Computed values

Compound	Symmetry	Method	Longitudinal sound speed [km/s]	Shear sound velocity [km/s]	T$_{Debye}$ [K]	experimental value
titanium carbosilicide	P6$_3$/mmc	vdW-DF3-opt2	9.18	5.63	810	longitudinal speed of sound 9100 m/s, or 9.1 km/s (312 MAX phase), transverse speed of sound 5.67 km/s (polycrystal, resonant ultrasound spectroscopy), Debye temperature 784 K (312 MAX phase, from elastic constants)
indium metal	I4/mmm	r2SCAN	2.61	0.889	90.5	longitudinal speed of sound 2.46 km/s (298 K), transverse speed of sound 0.91 km/s, Debye temperature 109 K (0 K, calorimetric)
orthorhombic iron disilicide	-	r2SCAN+D3	8.90	5.45	781	Debye temperature 630 K (0 K, calorimetric, heat capacity)
body-centered cubic elemental tantalum	-	PBE	4.15	1.99	252	longitudinal speed of sound 4.113 km/s (298 K, quasi-isotropic), transverse speed of sound 2036 m/s (293 K), Debye temperature 247 K (bcc, 0 K)